Calculated properties

1. Sn$_3$Ti$_2$ (space group Cmce), Sn and Ti on each other's sites, charge: 0: r2SCAN formation energy of a pair of neighbouring anti-site defects 1.93 eV
2. CoSrOSe (space group P6$_3$mc): r2SCAN and HSE06 (remark: signs depend on the cell's orientation) piezoelectric coefficient e15 0.19 C/m2, piezoelectric coefficient e31 0.23 C/m2, piezoelectric coefficient e33 0.11 C/m2
3. Ru$_3$MnSc$_2$Si$_4$ (space group C222): LDA (remark: doubtful: it includes the strain energy of another functional's geometry) formation energy -0.68 eV/atom
4. Fm-3m Ca(111) on Fm-3m ThO2(111): r2SCAN+rVV10 with HSE06 band edges (remark: this method failed a lab check: a barrier's change between two metals on one substrate) Schottky barrier to the conduction band 1.02 eV, Schottky barrier to the valence band 5.01 eV
5. Cs$_2$SiH$_6$ (space group Fm$\bar{3}$m), +1% uniaxial deformation along [001]: MS2 average volume per atom 17.0 Å3/atom
6. F-43m GaAs(100) on I41/a SrMoO4(001): r2SCAN+rVV10 work of separation 0.809 J m⁻², shortest interatomic distance across the interface 2.05 angstrom, interfacial dipole energy 0.760 eV
7. MgCaSe$_2$ (space group P4/mmm), ε$_{biax}$ = -1.5% in the (100) plane, all other strains zero: MN15-L calculated electronic band gap 2.39 eV
8. SnCuAs$_2$ (space group I$\bar{4}$2d): r2SCAN absorption cross section per unit volume of a small sphere in water from 400 to 700 nm 15 μm²/μm³, absorption cross section per unit volume of a small sphere in water from 700 to 1350 nm 13 μm²/μm³
9. sodium tellurate(IV) (Na$_2$TeO$_3$) (space group P2$_1$/c), (012) surface: r2SCAN+rVV10 surface formation energy 0.43 J m⁻²
10. Au$_2$RhBa$_5$ (space group C2/c): r2SCAN plasma frequency 1.53 eV, rms electron group velocity at E$_F$ 2.28 ×10⁵ m/s, interconnect figure of merit ρλ 51.0 ×10⁻¹⁶ Ω m², ω$_p$,min 1.47 eV, Drude plasma energy (maximum over directions) 1.58 eV, ρλ product along the best axis 48.9 ×10⁻¹⁶ Ω m²
11. GaInAg$_2$Te$_4$ (space group I$\bar{4}$): r2SCAN calculated min. direct gap 0.66 eV; vs measured: AgGa0.5In0.5Te2 (alloy, I-42d): band gap 1.14 eV (film, optical absorption)
12. Cu$_2$Sr (space group P6/mmm), constrained to the SrZn$_2$ lattice: r2SCAN lowest zone-center optical phonon frequency (negative if imaginary) 98.64 cm^-1